Simulation summary

Formula & Symmetry & Case & Functional & Remark & Static dielectric constant & expt. \\
\hline
Ba2SrTeO6 & No. 148 & - & r2SCAN & - & 16.5 & - \\
CdSiF6 & No. 225 & pressurized to 16 GPa & PBEsol & - & 4.2 & - \\
rock-salt NaCl & Fm-3m & - & revPBE+D3 & - & 5.4 & static permittivity = 5.62 (rock-salt) \\
Sc3AlGeO8 & No. 8 & - & PBEsol & - & 14.3 & - \\
Rb2AgTaS4 & No. 70 & - & HSEsol & - & 7.3 & - \\
SrSb2SnO6 & No. 146 & +4.5% strain applied along the [0001] axis & r2SCAN & doubtful & 6.9 & - \\
In2BAs3O12 & No. 176 & - & r2SCANh & - & 6.6 & - \\
LaTaO4 & Cmc21 & +1% uniaxial strain along [010] & PBEsol & - & 46.5 & unstrained LaTaO4 (monoclinic P21/c): static permittivity = 21.2 (ceramic, 300 K, infrared reflectivity fit) \\
Cr2O3 & R-3c & - & PBEsol & - & 16.3 & static permittivity = 12 (at 1.75-2 MHz) \\
disodium ditungstate & No. 64 & - & HSEsol & - & 8.5 & static permittivity = 8.1 (ceramic, microwave frequency) \\
orthorhombic LaGaO3 & Pnma & -1.5% biaxial strain in the (001) plane & r2SCAN & - & 25.6 & unstrained LaGaO3 (Pnma): static permittivity = 25 (single crystal) \\
AgZnAsSe4 & No. 82 & - & r2SCAN & doubtful & 12.0 & - \\
Sc2ZnSnO6 & R3 & - & r2SCAN+D3(BJ) & - & 16.2 & - \\
KTlO2 & No. 164 & - & PBEsol & doubtful & 13.6 & - \\
MgZnTe2 & No. 31 & - & r2SCAN & - & 8.8 & - \\
rock-salt muriate of potash & No. 225 & - & PBEsol & - & 5.2 & static permittivity = 4.7 (sylvite, natural mineral) \\